Computed values

BeZnSi₂N₄ [#82], N vacancy by r2SCAN with HSE06 band edges (remark: further charges may be stable) -> emission width at 300 K (hole capture at charge 0) 0.58 eV
SmLa₂K₃S₆ [#12] by r2SCAN+rVV10 -> electron density of states mass 1.5 m_e, effective density of conduction states at 300 K 4.6e+19 per cm³, distance to the next conduction band 0.28 eV, hole mass 1.4 m_e, hole density of states mass 2.3 m_e, effective density of valence states at 300 K 8.6e+19 per cm³
ZnSrAs [#12] by DFT-PBEsol -> lowest optical phonon at the zone centre (negative if imaginary) 92.43 cm⁻¹
Mg-doped Al at 850 K by DFT-r2SCAN -> free energy of segregation to grain boundaries -0.316 eV, segregation energy at the deepest site -0.421 eV, volume added per dissolved atom 5.551 Å³
CuMnLaGe₂ [#119] by r2SCAN+SOC -> orbital moments (spins along c, Cu) 0.005 μB, orbital moments (spins along a, Cu) 0.003 μB
AuCa₆N₃Br₂ [#164] by DFT-r2SCAN -> r2SCAN gap without the coupling 1.17 eV
wurtzite InP [#186], under uniaxial strain of +1.5% in the [1-100] direction by PBEsol+D3 -> energy relative to the unstrained cell 1.510 meV/atom, uniaxial stress, positive in tension 1.277 GPa
AgAuIn2Te8 [P-1] by DFT-r2SCAN -> density of states within about 0.4 eV of the Fermi level 0.480 states/eV per atom
Bi₂DyO₄Br [#123] by DFT-r2SCAN -> volume 17.4 Å³ per atom [lab value: volume = 17.17 Å³/atom (diffraction)]
SnAgBaSb [#63] by DFT (LDA) -> density of states within about 0.2 eV of the Fermi level 0.378 states/eV per atom
HfBaSi₃O₉ [#188], (0001) face, half a plane of BaHf termination above 3 O by DFT-r2SCAN -> calculated gap at face 0.72 eV
Na₃SbO₄ [#13] by DFT-r2SCAN -> elastic constant (C44) 57.2 GPa, elastic constant (C55) 58.0 GPa, elastic constant (C66) 38.7 GPa, elastic constant (C15) 11.6 GPa, elastic constant (C25) -13.8 GPa, elastic constant (C35) -9.7 GPa
CoNiTeO₆ [#102] by PBEsol+U -> largest shear thickness coupling k2 0.1 %, largest clamped film e31f 0.17 C/m², largest harvesting figure 0.16 GPa
wurtzite ZnO, substitutional As on the O site by r2SCAN with HSE06 band edges (remark: further charges may be stable) -> transition level above valence band (+3/+1) 0.90 eV, transition level below conduction band (+3/+1) 1.63 eV, transition level above valence band (0/-1) 2.00 eV, transition level below conduction band (0/-1) 0.53 eV [lab value: ZnO (P63mc): defect level above the valence band = 119 meV, or 0.119 eV (for As, acceptor activation energy), defect level above the valence band = 164 meV, or 0.164 eV (for As, As-related acceptor, deeper of two, photoluminescence)]
Fe2Pt2PdNi2 [C2/m] by DFT-PBEsol -> volume 12.8 Å³ per atom
Fr₂PSe₅ [#2] by r2SCAN+rVV10 -> electrons per atom (filled shells, P 3p) 3.0, electrons per atom (filled shells, Se 4p) 4.5, band centre from the valence band top (filled shells, Se 4p) -2.07 eV
Zn₃MgSe₂Te₂ [#156], (0001)-plane biaxial strain: -3.6%, cell clamped out of plane by DFT-HSE06 -> lowest optical phonon at the zone centre (negative if imaginary) 25.98 cm⁻¹
InHfS₂ [#166] by mBEEF -> volume 25.1 Å³ per atom
GaZn₂PN₄ [#82], substitutional Li on the Zn site, on the 2c site with fractional coordinates (0, 0.5, 0.25) by r2SCAN with HSE06 band edges (remark: further charges may be stable) -> zero phonon line (electron capture at charge 0) 3.34 eV, relaxation energy (electron capture at charge 0) 0.66 eV, mean phonon energy (electron capture at charge 0) 74 meV, lower bound on the Huang Rhys factor (electron capture at charge 0) 9.0, classical barrier to nonradiative capture (electron capture at charge 0) 2.72 eV, emission peak if radiative (electron capture at charge 0) 2.68 eV
In₂Ag₂SeS₃ [#5], (001)-plane biaxial strain: +1.5%, cell clamped out of plane by SevenNet-l3i5 (machine-learned potential) -> lowest optical phonon at the zone centre (negative if imaginary) 36.75 cm⁻¹
Y3Zr2Sn2Ge [Cmcm] by DFT-r2SCAN -> density 6.35 g/cm³, energy above competing phases 64 meV/atom, cohesive energy 5.06 eV/atom, states at Fermi level 0.72 per eV per atom
Cs2CaMgP2 [P-4m2] by DFT-r2SCAN -> lowest optical phonon at the zone centre (negative if imaginary) 54.91 cm⁻¹, mean lattice thermal conductivity at 300 K 1.473 W/(m K), lattice thermal conductivity across the c axis at 300 K 1.802 W/(m K), lattice thermal conductivity along the c axis at 300 K 0.813 W/(m K), mean lattice thermal conductivity at 300 K with a single isotope of each element 1.481 W/(m K)
Sn₃La₅ [#140], (110) face, La₂Sn₂ termination above 2 La and, on the other side, 2 La termination above Sn by DFT-r2SCAN -> mean surface energy 0.90 J/m², mean tensile surface stress averaged over directions 0.7 N/m
Rh₄Y₂Ge₃ [#64] by DFT-r2SCAN -> interband ε2 (0.5 eV) 86, interband ε2 (0.75 eV) 43, interband ε2 (1 eV) 32, interband ε2 (1.25 eV) 29, interband ε2 (1.5 eV) 23, interband ε2 (2 eV) 20